First-principles data

We ran RPBE on the (1 0 0) face of SmPd2Pb in Pmma and found that its DFT-RPBE adsorption energy E_ads of C is 3.31 eV and its E_ads of CH3 (RPBE) is 0.48 eV.
When K7BiO2 in Cmmm is calculated with HSE06, the calculated energy band gap is 0.27 eV.
We ran revPBE on stannite-type Cu2ZnSnSe4 (remark: without LO-TO splitting) and found that its highest phonon wavenumber at q = 0 (without LO–TO splitting) is 208 cm⁻¹. Experimentally, Cu2ZnSnSe4 (I-4) has a highest zone-centre phonon of 236 cm⁻¹ (powder, Raman).
When Ba6PtAgIn in P312 is calculated with r2SCAN, the In 5s orbital occupancy per atom is 1.8, the occupied In 5s band center relative to the Fermi level is -5.09 eV, the In 5p orbital occupancy per atom is 3.2 and the occupied In 5p band center relative to the Fermi level is -0.86 eV.
When La2Ni4PtAs3 in P-4m2 is calculated with r2SCAN, the density of states at the Fermi energy is 0.71 per eV per atom.
When Ni(OH)Cl in R3m is calculated with r2SCAN+U+rVV10 shifted to the HSE06 gap, the direct absorption edge (α = 1 μm⁻¹) is 4.92 eV, the calculated absorption threshold measured from the band-gap energy is 0.44 eV, the direct absorption edge (α = 10 μm⁻¹) is 5.45 eV, the α_direct at λ = 589 nm is 0.00 per μm and the photovoltaic efficiency limit of a 0.5 μm film from direct optical transitions is 0.0 %.
When TlFe2Br8 in C2/m is calculated with r2SCAN+U+rVV10, the band gap pressure coefficient is -19.2 meV/GPa, the calculated band gap volume deformation potential is 0.20 eV, the calculated slope of the minimum direct gap vs. ln(V/V0) is 0.15 eV, the volume dependence of the magnetic moment, ∂ln m/∂ln V is 0.07 and the K is 10.2 GPa.
When Pnma ZrGe(010) on Cm AlGa3N4(010) [wurtzite (11-20)] is calculated with r2SCAN+rVV10 with HSE06 band edges (remark: this method failed a lab check: a barrier's change between two metals on one substrate), the electron barrier height is 1.12 eV and the hole barrier height is 2.61 eV.
We ran r2SCAN on Sr2PdRhO6 in C2/m and found that its average volume per atom is 13.4 Å³ per atom.
We ran r2SCAN on Sc2RuAl in P4/mmm and found that its bare conduction-electron plasma energy Ep is 4.37 eV, its lowest principal unscreened plasma frequency is 4.13 eV, its position of the lowest plasmon resonance is 13.99 eV, its solar absorptivity of the opaque material is 47 %, its visible light transmittance of a 10 nm film is 24 % and its hyperbolic bandwidth is 0.06 eV.
We ran r2SCAN+U+rVV10 on Rb2NaTiCl6 in Immm and found that its electron effective mass me* along the a direction is 2.1 m₀, its electron effective mass along b is 4.1 m₀ and its electron effective mass along the c axis is 23 m₀.
We ran r2SCAN on TiNiRhPd in Pmmm and found that its Js is 0.14 T and its spin polarisation at the Fermi level is -61 %.